| compound | symmetry | system | theory | remark | result | observed |
|---|---|---|---|---|---|---|
| zinc-blende GaAs | F-43m | - | HSE06 hybrid DFT | - | net magnetic moment μ 0.00 μB/atom | - |
| Li2SiTeO6 | R3 | - | r2SCAN+rVV10 | - | B0 108 GPa | - |
| tetragonal CsAgCl2 | - | - | r2SCAN+rVV10 | - | ρ 4.25 g/cm^3; E_hull (compound itself excluded from the hull) -7 meV/atom; energy of cohesion 3.16 eV atom⁻¹ | - |
| ScCu2Al | Fm-3m | - | DFT (PBEsol) | - | B0 118 GPa | - |
| Sr3PbS4 | I4/mmm | - | r2SCAN meta-GGA | - | ρ 4.54 g/cm^3; E_hull (compound itself excluded from the hull) -1 meV/atom; energy of cohesion 4.52 eV atom⁻¹ | - |
| GeTe | - | slab cut parallel to the (10-10) plane, about 7 Å thick, with S for the outermost Te | DFT (PBEsol) | - | vacuum work function 4.82 eV | - |
| MgMnN2 | I4_1/amd | - | r2SCAN meta-GGA | - | ρ 4.85 g/cm^3; energy of cohesion 4.35 eV atom⁻¹; electronic density of states at the Fermi level N(EF) 0.088 per eV per atom | - |
| rocksalt HfN | - | +2.4% biaxial strain in the (110) plane | DFT (PBE) | - | volume 12.0 A^3/atom | unstrained HfN (Fm-3m): volume = 11.53 Å³/atom (diffraction) |
| Na2HgO2 | I4/mmm | - | DFT (PBEsol) | - | softest optical mode frequency at q = 0 (negative if unstable) 103.9 cm⁻¹; average lattice thermal conductivity at room temperature 4.986 W/m·K; κL (⊥ c, 300 K) 4.350 W/m·K; κL,c(300 K) 6.257 W/m·K; isotopically pure lattice thermal conductivity κ_pure at room temperature, averaged over x, y and z 5.015 W/m·K | - |
| gallium-doped silicon with a dopant concentration of 10^20.25 cm⁻³, grown at 1200 °C under a hydrogen partial pressure of 10^0 bar and subsequently annealed at 725 °C | - | - | HSE (25% exact exchange in Si, 33% in Ge) defect energies in mass action | - | base-10 logarithm of the hole concentration per cm³ 20.25; μ − μ_sat 0.115 eV | - |
| NaTiCl4 | P2_1/c | - | r2SCAN+U | the magnetic order is undecided | highest magnetic moment on any atom 0.83 μB; net magnetization 0.08 T; ferromagnetic stabilization energy relative to the lowest competing magnetic order 0.0 meV per magnetic atom | - |
| ordered Sn0.25Ge0.75S0.375Se0.625 | Pm | 2D sheet, 1 layer | DFT-LDA | doubtful | cleaving energy 0.42 J m-2 | - |
| Ni2InOF5 | I4_1md | - | r2SCAN+U | - | highest magnetic moment on any atom 1.76 μB; net magnetization 0.00 T; ferromagnetic stabilization energy relative to the lowest competing magnetic order -13 meV per magnetic atom | - |
| ZrSeS | P21/m | - | r2SCAN+rVV10 | - | E_form -1.68 eV atom⁻¹ | - |
| PtCuAl2 | P2/m | - | DFT (PBE) | - | density of electronic states g(E) within roughly 0.2 eV on either side of the Fermi level 0.325 states/eV per atom; average electron speed at the Fermi level 7.330 10⁵ m/s; shear modulus (VRH average) 54.01 GPa; VRH-averaged elastic modulus E 144.1 GPa; Poisson's ratio (Voigt–Reuss–Hill average) 0.334; polycrystalline longitudinal sound velocity 4.899 km s⁻¹ | - |
| ScVSiGe | Pmc21 | (010) surface, 5.1 Å film | DFT (PBEsol) | - | average nearest-neighbour interatomic distance 2.464 Å; slab thickness between the outermost nuclei 4.367 Å; min. internuclear distance 2.340 Å | - |